Calculated properties

When NbBe3N3 (P-3m1) is calculated with DFT-HSE06, the computed direct band gap is 0.35 eV.
When LiAgTe (P4/nmm) is calculated with DFT-HSE06, the computed direct band gap is 1.95 eV.
When K2CN2 (C2/m) is calculated with PBE0, the computed direct band gap is 5.23 eV and the mass per unit volume is 2.15 g/cm³.
We ran HSE06+D3 on ordered TlI0.5Br0.5 (Fm-3m) and found that its computed direct band gap is 2.28 eV, its mass per unit volume is 7.73 g/cm³ and its energy relative to competing phases is 16 meV atom⁻¹.
When NbLu2LiO6 (R3) is calculated with DFT-HSE06, the computed direct band gap is 5.40 eV, the mass per unit volume is 7.35 g/cm³ and the energy relative to competing phases is 97 meV atom⁻¹.
We ran DFT-HSE06 on Hf3Lu2Ca3O12 (P1) and found that its computed direct band gap is 6.09 eV.
We ran DFT-HSE06 on Na3PS4 (I-43m) and found that its computed direct band gap is 3.39 eV. As measured, Na3PS4 (P-421c) has a band gap of 4.05 eV (powder, UV-vis diffuse reflectance).
We ran DFT-HSE06 on tetragonal Na3PO4 and found that its computed direct band gap is 6.18 eV.
We ran r²SCANh on VO (Pmmn) and found that its computed direct band gap is 3.24 eV and its mass per unit volume is 5.66 g/cm³. In the lab, VO (rock-salt, Fm-3m) shows a density of 5.758 g/cm³ (287 K).
We ran DFT-HSE06 on Li3AgO2 (Ibam) and found that its computed direct band gap is 3.23 eV.
We ran r²SCAN0 on RaBa2Cl6 (P-3m1) and found that its computed direct band gap is 7.83 eV, its mass per unit volume is 3.91 g/cm³ and its energy relative to competing phases is 2 meV atom⁻¹.
We ran r²SCAN+D4 on BiLiSeBr2 (Cmcm) and found that its computed direct band gap is 2.16 eV.